DFT results

* Ba2Mn3Sb2O2 (I4/mmm): PBEsol+DMFT at 600 K with a fixed double counting smaller of the magnetic-ion shares of the valence and conduction band edge states in DMFT, taken as 0 when no gap exists or a wide band sets it 0.00 %, average long-lived magnetic moment of the Mn atoms from DMFT 4.14 Bohr magnetons
* HfLa$_{2}$O$_{5}$ (No. 15): r2SCAN La root mean square displacement (1D RMSD) at 298 K 0.074 Å, Hf root mean square displacement (1D RMSD) at 298 K 0.061 Å, O root mean square displacement (1D RMSD) at 298 K 0.089 Å
* V$_{5}$B$_{2}$P (No. 140): r2SCAN CIELAB lightness L* 78, CIELAB a* 1, yellowness (b*) 3, chroma in the CIE L*a*b* colour space 3
* potassium hexafluorocuprate(III) (K$_{3}$CuF$_{6}$) (No. 14): r2SCAN density 3.07 g/cm³, E$_{hull}$ (compound itself excluded from the hull) -15 meV/atom, atomization energy per atom 3.74 eV per atom
* germanium phosphide (GeP) (No. 36): r2SCAN+rVV10 cell volume per atom 22 Å³/atom [measured: GeP (C2/m): volume = 20.75 Å³/atom (90 K, diffraction)]
* c-indium(III) oxide, complex of a N atom occupying an O lattice site and an In vacancy (NO–VIn): r2SCAN metastable trap level E$_{t}$ − E$_{v}$ (+4/+3) 0.67 eV, metastable trap level E$_{t}$ − E$_{v}$ (+3/+2) -0.34 eV, metastable trap level E$_{t}$ − E$_{v}$ (+2/+1) 1.54 eV, metastable trap level E$_{t}$ − E$_{v}$ (+1/0) 1.55 eV
* Pb$_{2}$Lu (No. 139): r2SCAN density of electronic states at ε$_{F}$ 0.86 per eV per atom
* InAs/InP on InP(001): HSE06+SOC conduction band discontinuity ΔE$_{c}$ (positive if higher in the second layer) 0.485 eV, valence band discontinuity ΔE$_{v}$ (positive if higher in the first layer) 0.581 eV, theoretical E$_{g}$(first layer) 0.319 eV, theoretical E$_{g}$(second layer) 1.384 eV [measured: the interface of InP with InAs: conduction band offset = 0.5 eV (InP's edge is the higher)]
* WCuAl (P3112), (0001) surface, 10.6 Å film: PBEsol electron work function 4.6 eV
* Sr4PdGa3 (Pmm2): r2SCAN plasma frequency ω$_{p}$ 2.66 eV, rms band velocity at the Fermi level 3.68 ×10⁵ m/s, ρ$_{0λ}$ product 27.1 ×10⁻¹⁶ Ω m², minimum plasma frequency 1.86 eV, max. plasma freq. 3.03 eV, resistivity × MFP along the best axis 20.6 ×10⁻¹⁶ Ω m²
* MnLiKI$_{4}$ (No. 82): r2SCAN+U+rVV10 shifted to the HSE06 gap refractive index perpendicular to the c axis at 589 nm 1.95, refractive index n in the crystallographic c direction at λ = 589 nm 1.84
* Mn$_{2}$NaK$_{3}$Cl$_{9}$ (No. 164): r2SCAN Curie temperature T$_{C}$ 250 K, magnetic transition temperature from mean-field theory (MFT) 486 K, Weiss temperature 486 K, magnon bandwidth 99 meV